DFT results

Task: estimate the r²SCAN+rVV10 result for KBr(110)/CsS(011).
Answer: work of separation W<sub>sep</sub> 0.277 J/m^2, smallest cross-interface atomic separation 3.13 angstrom and interfacial dipole shift 0.541 eV

Task: estimate the DFT (r2SCAN) result for a (001) slab of Pd<sub>6</sub>InBi intermetallic in P4/mmm, #123.
Answer: surface energy γ 1.4 J/m^2

Task: estimate the r²SCAN with HSE06 band edges result for Li replacing Zn in Zn<sub>2</sub>Si<sub>2</sub>As<sub>3</sub>P in C2, #5 (optimal growth conditions for forming the defect).
Answer: formation energy at the VBM for charge state 0 1.05 eV and formation energy at the VBM for charge state -1 1.08 eV

Task: estimate the r²SCAN+rVV10 result for amorphous Hf59La24Al17 oxide (remark: a learned potential made the glass).
Answer: harmonic specific heat at 500 K 0.363 J/(g K) and harmonic specific heat at 600 K 0.375 J/(g K)

Task: estimate the r²SCAN+rVV10 result for Li3BaSr2BiSb2 in Amm2.
Answer: formation energy from the elements -1.1 eV per atom

Task: estimate the r²SCAN with HSE06 band edges result for the H interstitial in magnesium oxide MgO<sub>2</sub> in Pa-3, #205 (remark: further charges may be stable).
Answer: spectral width of the emission at T = 300 K (e⁻ capture, initial q = 0) 0.71 eV

Q: What does DFT (r2SCAN) give for the vanadium sulfide V<sub>3</sub>S<sub>4</sub> in P6<sub>3</sub>/m, #176?
A: The α<sub>V</sub>/3 at 300 K is 12.0 10⁻⁶/K, the mean α<sub>L</sub> (300–1000 K) is 13.3 10⁻⁶/K, the direction-averaged linear thermal expansivity at 300 K from a full quasi-harmonic calculation is 12.5 10⁻⁶/K, the electronic part of the thermal expansion is 0.1 10⁻⁶/K, the average Gruneisen parameter at 300 K is 1.01 and the thermal pressure slope α<sub>V</sub>·K<sub>T</sub> at 300 K is 2.0 MPa/K.

Task: estimate the PET-OMAD-S (machine-learned potential) result for the indium gallium sulfide In<sub>5</sub>GaS<sub>8</sub> in I-4, #82.
Answer: formation energy from the elements -0.5 eV per atom

Q: What does hybrid DFT (HSE06) give for Co<sub>2</sub>Pd<sub>2</sub>Pt intermetallic in Immm, #71?
A: The calculated band gap is 0.0 eV.

Q: What does DFT (r2SCAN) give for the barium magnesium gold silicide BaMgAu<sub>5</sub>Si<sub>2</sub> in P4/mmm, #123?
A: The free-carrier plasma energy without interband screening is 5.09 eV, the energy of the lowest plasmon mode is 10.41 eV, the plasmonic quality factor −ε<sub>1</sub>/ε<sub>2</sub> at 633 nm is 0.61, the opaque-surface solar absorptance α<sub>sol</sub> is 38 %, the visible transmittance T<sub>vis</sub> at a film thickness of 10 nm is 30 % and the width of the hyperbolic region is 0.00 eV.

Q: What does r²SCAN with HSE06 band edges give for C on N's site in orthorhombic ZnSiN2 in Pna21 (site 4a at 0.11 0.15 0.41)?
A: The spectral width of the emission at T = 300 K (e⁻ capture, initial q = 0) is 0.54 eV.

Task: estimate the r²SCAN+rVV10 result for CrPSe<sub>3</sub>S in C2/m, #12 (T/K = 300).
Answer: κ<sub>L</sub> along a in a single 100 nm grain 4.8 W/mK, κ<sub>L</sub> ∥ b (within one 100 nm grain) 3.0 W/mK and lattice thermal conductivity κ<sub>L</sub> of an individual 100 nm crystallite along the c axis 0.73 W/mK

Q: What does OFR2 give for MoCoIrGe in F-43m?
A: The N(E) within ~0.2 eV of E<sub>F</sub> is 0.509 states/eV per atom and the average electron speed at the Fermi level is 2.948 10⁵ m/s.

As measured, Rh (Fm-3m) has a band gap of 0 eV (a metal, no gap).
Q: What does DFT-LDA give for Rh in Fm-3m?
A: The calculated band gap is 0.0 eV.

Task: estimate the DFT (r2SCAN) result for a random solid solution of Ru<sub>0.75</sub>Ti<sub>0.25</sub>O<sub>2</sub> in P4<sub>2</sub>/mnm, #136.
Answer: alloy mixing energy E<sub>mix</sub> 26.6 meV atom⁻¹, mixing enthalpy interaction parameter 0.426 eV per shared site, D<sub>calc</sub> 6.29 g cm⁻³ and excess volume relative to Vegard's law 0.6 %

Task: estimate the r²SCAN+rVV10 result for Sr(111) on TiB(101) (FeB structure).
Answer: work of separation W<sub>sep</sub> 1.90 J/m^2, effective work of adhesion min(W<sub>sep</sub>, 2γ_metal) 0.86 J/m^2, equilibrium wetting angle θ<sub>eq</sub> 0 deg and interfacial distance 2.11 angstrom

Task: estimate the DFT (PBEsol) result for HgSbSe2I in C2/m.
Answer: formation energy from the elements -0.3 eV per atom

Q: What does DFT (r2SCAN) give for B20 RhGe in P2<sub>1</sub>3, #198?
A: The D(E<sub>F</sub>) is 0.15 per eV per atom.

Q: What does Boltzmann equation in r²SCAN+rVV10 give for NiPtS<sub>2</sub>Br<sub>2</sub> in P-3m1, #164?
A: The relative coherence contribution to the lattice thermal conductivity at 300 K (BTE, r2SCAN) is 0.40 % and the average frequency-normalised phonon broadening at 300 K from r2SCAN including dispersion interactions is 0.7 %.

Q: What does r²SCAN+U give for Ca4Fe3CrO10 in P21/c?
A: The stiffness matrix element C<sub>44</sub> is 66.7 GPa, the stiffness matrix element C<sub>55</sub> is 69.5 GPa, the stiffness matrix element C<sub>66</sub> is 58.2 GPa, the stiffness matrix element C<sub>15</sub> is 2.3 GPa, the stiffness matrix element C<sub>25</sub> is 0.2 GPa and the stiffness matrix element C<sub>35</sub> is -0.7 GPa.

Task: estimate the r²SCAN with spin–orbit coupling result for Co<sub>4</sub>Ni<sub>2</sub>Pd<sub>3</sub> intermetallic in C2/m, #12.
Answer: theoretical (BH)_max 223 kJ/m³ and magnetic polarization J (spin only) 1.06 T

Q: What does DFT (r2SCAN) give for the hafnium nickel phosphide Hf<sub>3</sub>NiP<sub>2</sub> in Pnma, #62?
A: The ρλ along the worst axis is 38.7 ×10⁻¹⁶ Ω m².

Task: estimate the DFT (r2SCAN) result for SrCa2Al6 in P6/mmm.
Answer: principal EFG component V<sub>zz</sub> at the Sr site 1.10 ×10²¹ V/m², strontium electric field gradient (EFG) asymmetry parameter 0.00, Sr quadrupolar coupling magnitude 8.14 MHz, position of the highest-frequency peak in the strontium NQR spectrum 1.36 MHz, principal EFG component V<sub>zz</sub> at the Ca site 0.31 ×10²¹ V/m² and calcium electric field gradient (EFG) asymmetry parameter 0.00

Task: estimate the r²SCAN with spin–orbit coupling result for holes in Sc2O2Se in P63/mmc.
Answer: thermoelectric power (TEP) at 600 K with doping of 1e+18 per cubic centimetre 563 μV K⁻¹, thermoelectric power (TEP) at 600 K with doping of 1e+19 per cubic centimetre 366 μV K⁻¹, thermoelectric power (TEP) at 600 K with doping of 1e+20 per cubic centimetre 185 μV K⁻¹ and thermoelectric power (TEP) at 600 K with doping of 1e+21 per cubic centimetre 75 μV K⁻¹